Calculations on CsCuBrF2 (space group Cmcm) with r2SCAN+U yield a mean Bader basin volume (Cs) of 34.2 Å³, a mean Bader basin volume (Cu) of 11.4 Å³, a mean Bader basin volume (Br) of 32.5 Å³ and a mean Bader basin volume (F) of 15.4 Å³.
Calculations on Pb2SnS3 (space group Immm) (started as Imm2) with SevenNet-0 (machine-learned potential) yield a bulk modulus of 50 GPa.
Calculations on UHgBr6 (space group P-1) with r2SCAN+U yield an electron density of states mass of 11 m_e, an effective density of conduction states at 300 K of 9e+20 per cm³, a distance to the next conduction band of its spin of 0.03 eV, a hole mass of 21 m_e, a hole density of states mass of 15 m_e and an effective density of valence states at 300 K of 1.4e+21 per cm³.
Calculations on TiVIn2 (space group P4/mmm) with r2SCAN with spin–orbit coupling yield an orbital moments (spins along c, V) of -0.041 μB and an orbital moments (spins along a, V) of -0.035 μB.
Calculations on AlIrRhHf (space group I-4m2) with r2SCAN yield a colour CIELAB (L*) of 75, a colour CIELAB (a*) of 4, a colour CIELAB (b*) of 7 and a colour CIELAB (C*) of 8.
With r2SCAN, we obtain for Sn4Co6La (space group P-6m2) a field gradient Vzz (La) of -3.97 ×10²¹ V/m², a field gradient's asymmetry (La) of 0.00, a quadrupole coupling size (La) of 19.8 MHz and a highest NQR line (La) of 4.24 MHz.
Calculations on Ga4Te3Se (space group Pm) (shear strain of +1.5% between the [100] and [010] directions) with rVV10 yield a lowest optical phonon at the zone centre (negative if imaginary) of 45.21 cm⁻¹.
Calculations on PdPtBi2 (space group P-3m1) with r2SCAN yield a colour CIELAB (L*) of 85, a colour CIELAB (a*) of 1, a colour CIELAB (b*) of 7 and a colour CIELAB (C*) of 7.
Calculations on LuSmS3 (space group Cmcm) with r2SCAN yield a volume of 22.6 Å³ per atom.
With WC, we obtain for AlGaRh2Ti2 (space group P-6m2) a theoretical band gap of 0.00 eV.
With r2SCAN, we obtain for Al5IrMg (space group P4/mmm) an interband ε2 (0.5 eV) of 29, an interband ε2 (0.75 eV) of 48, an interband ε2 (1 eV) of 35, an interband ε2 (1.25 eV) of 39, an interband ε2 (1.5 eV) of 47 and an interband ε2 (2 eV) of 37.
Calculations on IrCu2Sr3O9 (space group P-3m1) with r2SCAN yield a formation energy of -1.74 eV per atom.
With r2SCAN, we obtain for Al4GaP2As3 (space group I-4m2) (+1.5% [110] uniaxial strain, lateral dimensions fixed) an energy relative to the unstrained cell of 1.905 meV/atom and a uniaxial stress, positive in tension of 1.852 GPa.
In experiments on KMgF3 (Pm-3m), the longitudinal speed of sound is 6.669 km/s (perovskite, single crystal, 293 K, Hill average of single-crystal constants, ultrasonic pulse), the transverse speed of sound is 3.934 km/s (cubic perovskite, 293 K, Hill average of single-crystal elastic constants, ultrasonic pulse), the mean speed of sound is 4.29 km/s (295 K, average sound velocity) and the Debye temperature is 556.5 K (cubic perovskite, 293 K, from elastic constants, from room-temperature elastic constants, Hill average, ultrasonic pulse). Calculations on perovskite KMgF3 (space group Pm-3m) with r2SCAN yield a bulk over shear modulus of 1.52, a longitudinal sound speed of 6.80 km/s, a transverse sound speed of 4.03 km/s, a mean sound speed of 4.46 km/s, a Debye temperature of 571 K and a minimum lattice thermal conductivity of 1.5 W/(m K).
Calculations on CaRbI3 (space group Cmcm) with r2SCAN+rVV10 yield a distance to the next valence band of 0.00 eV.
Calculations on holes in CaCl2-type CaBr2 (space group Pnnm) with r2SCAN with spin–orbit coupling yield a Seebeck coefficient at 600 K (doping 1e+18 per cm³) of 673 μV/K, a Seebeck coefficient at 600 K (doping 1e+19 per cm³) of 476 μV/K, a Seebeck coefficient at 600 K (doping 1e+20 per cm³) of 291 μV/K and a Seebeck coefficient at 600 K (doping 1e+21 per cm³) of 164 μV/K.
Calculations on Ga8Eu3 (space group Immm) with r2SCAN yield a unscreened plasma energy of free electrons of 3.27 eV, a least unscreened plasma energy over polarisations of 1.87 eV, a lowest plasmon of 13.04 eV, a sunlight absorbed by an opaque piece of 45 %, a daylight through a 10 nm film of 22 % and a width of hyperbolic range of 0.00 eV.
Calculations on Sn3Hf2S10 (space group P-3m1) with LDA yield a formation energy of -1.13 eV per atom.
With r2SCAN, we obtain for PdLa2 (space group Pnma) a mean Bader charge (La) of 1.02 e and a mean Bader charge (Pd) of -2.03 e.
Calculations on ScFePd6 (space group P4/mmm) with r2SCAN yield a field gradient Vzz (Sc) of -0.01 ×10²¹ V/m², a field gradient Vzz (Fe) of -0.44 ×10²¹ V/m² and a field gradient's asymmetry (Fe) of 0.00.
With r2SCAN+rVV10 shifted to the HSE06 gap, we obtain for YTlNa2Cl6 (space group R-3) an onset of direct absorption at 1 per μm of 5.54 eV, a theoretical onset above band gap of 0.10 eV, an onset of direct absorption at 10 per μm of 5.61 eV, a direct absorption at 589 nm of 0.00 per μm and an efficiency of an ideal solar cell 0.5 μm thick by direct absorption of 0.0 %.
With r2SCAN+rVV10, we obtain for In3La7 (space group Immm) a formation energy of -0.45 eV per atom.
Calculations on n-type conduction in Sr4SbAsO (space group I4mm) with r2SCAN with spin–orbit coupling yield a highest power factor over relaxation time (300 K) of 2.7 ×10¹⁰ W/(m K² s) and a highest power factor over relaxation time (600 K) of 7.2 ×10¹⁰ W/(m K² s).
With r2SCAN+rVV10, we obtain for the (01-1) surface of alpha-CuV2O6 (space group P-1) a surface energy of 0.68 J/m².